{"formula": "Zn2La2Si", "sg": "No. 12", "xc": "r²SCAN", "bulk modulus [GPa]": 51}
{"formula": "CaTl3K3Br8", "sg": "No. 166", "xc": "r2SCAN+rVV10", "energy above hull [meV/atom]": 30, "cohesive energy [eV/atom]": 3.21, "density [g/cm³]": 4.19, "formation energy with spin-orbit coupling [eV/atom]": -1.578}
{"formula": "YZrInGa", "sg": "F-43m", "xc": "SOGGA", "density of states within about 0.2 eV of the Fermi level [states/eV per atom]": 1.145, "mean Fermi velocity [10⁵ m/s]": 3.022}
{"formula": "BaYAgTe3", "sg": "Cmcm", "case": "at 300 K", "xc": "r2SCAN+rVV10", "median speed (heat carriers along the best direction) [km/s]": 1.4, "median lifetime (heat carriers along the best direction) [ps]": 12}
{"formula": "Al2Ga4N4SbP", "sg": "No. 8", "case": "(100) in-plane biaxial strain of +3%", "xc": "PET-OMat-S (machine-learned potential)", "remark": "without LO-TO splitting", "highest zone-center phonon [cm-1]": 581}
{"formula": "VNi14Pt", "sg": "P4/mmm", "xc": "r²SCAN", "site moments (V) [μB]": -1.22, "site moments (Pt) [μB]": 0.25}
{"formula": "CsWH2F8", "sg": "P-1", "xc": "r2SCAN+U", "magnetic moment [μB/atom]": 0.08}
{"formula": "Ga2RhC4O4Cl7", "sg": "P-1", "xc": "r2SCAN+rVV10", "volume [Å³/atom]": 21.9, "lab value": "volume = 22.90 Å³/atom (diffraction)"}
{"formula": "RuAl(110)/TaC(001)", "xc": "r2SCAN+rVV10", "work of separation [J/m²]": 3.22, "work of adhesion (at most twice the metal's surface energy) [J/m²]": 3.22, "contact angle [degrees]": 79, "spacing [Å]": 1.69}
{"formula": "Ga2K2As3", "sg": "No. 14", "xc": "r2SCAN+rVV10", "mean Bader basin volume (K) [Å³]": 22.0, "mean Bader basin volume (Ga) [Å³]": 16.6, "mean Bader basin volume (As) [Å³]": 34.0}
{"formula": "tetragonal Cu3YBa2O6", "case": "calculated at 300 K", "xc": "r²SCAN", "cubic forces at classical thermal displacements percent of harmonic": 20, "four phonon percent of heat carrying phonons scattering": 10, "tunnelling percent of conductivity": 7}
{"formula": "thortveitite-type Ca2As2O7", "case": "n-type conduction", "xc": "r2SCAN + spin-orbit coupling", "highest power factor over relaxation time (300 K) [×10¹⁰ W/(m K² s)]": 3.0, "highest power factor over relaxation time (600 K) [×10¹⁰ W/(m K² s)]": 8.2, "highest power factor over relaxation time (900 K) [×10¹⁰ W/(m K² s)]": 14}
{"formula": "PtCuPS2", "sg": "No. 36", "case": "calculated at 600 K", "xc": "r²SCAN", "median free path (heat carriers) [nm]": 60, "median speed (heat carriers) [km/s]": 2.7, "median lifetime (heat carriers) [ps]": 19}
{"formula": "Pd3Se", "sg": "No. 63", "xc": "r²SCAN", "formation energy [eV/atom]": -0.14}
{"formula": "Ti3MgLa2Sr2O12", "sg": "No. 1", "xc": "r²SCAN", "electron density of states mass [m_e]": 2.3, "effective density of conduction states at 300 K [per cm³]": 8.6e+19, "distance to the next conduction band [eV]": 0.45, "hole mass [m_e]": 3.0, "hole density of states mass [m_e]": 4.1, "effective density of valence states at 300 K [per cm³]": 2.1e+20}
{"formula": "Ru3CaO12", "sg": "No. 161", "xc": "r²SCAN", "field gradient Vzz (Ca) [×10²¹ V/m²]": 1.29, "field gradient's asymmetry (Ca)": 0.00, "quadrupole coupling size (Ca) [MHz]": 1.27, "highest NQR line (Ca) [MHz]": 0.273, "field gradient Vzz (Ru) [×10²¹ V/m²]": 8.14, "field gradient's asymmetry (Ru)": 0.60}
{"formula": "Ra2PoO", "sg": "No. 129", "xc": "r2SCAN shifted to the HSE06 gap + spin-orbit coupling", "refractive index at 589 nm (across c)": 2.78, "refractive index at 589 nm (along c)": 2.56}
{"formula": "NiMg11Y", "sg": "No. 12", "xc": "r²SCAN", "width of hyperbolic range [eV]": 0.00, "mean interband ε2 from 800 to 2500 nm": 48}
{"formula": "Rh4ZrHf2Si4", "sg": "No. 71", "xc": "r²SCAN", "shear modulus [GPa]": 98.9, "Young's modulus [GPa]": 255, "Poisson ratio": 0.29, "density [g/cm³]": 9.50, "hydrostatic bulk modulus [GPa]": 203, "universal anisotropy index": 0.25}
{"formula": "Ga2AlN3", "sg": "Cmc21", "xc": "r2SCAN+D4", "volume [Å³/atom]": 11.0}
{"formula": "CsAcW2O7", "sg": "P4/mmm", "xc": "r2SCAN+U", "electrons per atom (filled shells, W 5d)": 3.3, "band centre from the valence band top (filled shells, W 5d) [eV]": -5.41, "electrons per atom (filled shells, O 2p)": 4.9, "band centre from the valence band top (filled shells, O 2p) [eV]": -4.65}
{"formula": "C11H14N4", "sg": "P-1", "xc": "r2SCAN+rVV10", "energy above hull [meV/atom]": 170, "cohesive energy [eV/atom]": 4.77, "density [g/cm³]": 1.37}
{"formula": "GaTaO4", "sg": "Cmmm", "xc": "r²SCAN", "gap slope with pressure [meV/GPa]": 1.4, "calculated gap slope with log volume [eV]": -0.30, "calculated least direct gap slope with log volume [eV]": -0.30, "hydrostatic bulk modulus [GPa]": 206}
{"formula": "Zn3S2Se", "sg": "P-4m2", "xc": "PET-OMat-S (machine-learned potential)", "volume [Å³/atom]": 21.3}
{"formula": "MgBa2S2I2", "sg": "No. 139", "xc": "r2SCAN+rVV10+SOC", "calculated band gap [eV]": 2.79}
{"formula": "RhIrNb2", "sg": "No. 123", "xc": "SevenNet-0 (machine-learned potential)", "remark": "without LO-TO splitting", "highest zone-center phonon [cm-1]": 176}
{"formula": "Pd2Au6Al", "sg": "C2/m", "case": "(100) surface, 21.1 Å film", "xc": "HSE", "remark": "doubtful: it includes the strain energy of another functional's geometry", "surface energy [J/m2]": 0.97}
{"formula": "fluorite-type PtSn2", "sg": "Fm-3m", "xc": "HSE", "formation energy [eV/atom]": -0.53}
{"formula": "CsZn2BO3Cl2", "sg": "No. 155", "xc": "r²SCAN", "quadrupole coupling size (Cl) [MHz]": 19.5, "highest NQR line (Cl) [MHz]": 9.76}
{"formula": "celestine (SrSO4)", "case": "(100) facet, terminated by O over Sr", "xc": "r²SCAN", "outer atoms move out from slab middle (O) [Å]": -0.23}
{"formula": "SnBe2SiP4", "sg": "No. 82", "xc": "r²SCAN", "formation energy [eV/atom]": -0.36}
{"formula": "Ir2Si on a Si(110) substrate, with Ge segregation", "xc": "r2SCAN with HSE06 band edges", "remark": "this method failed its lab check", "electron barrier [eV]": 0.64, "hole barrier [eV]": 0.48}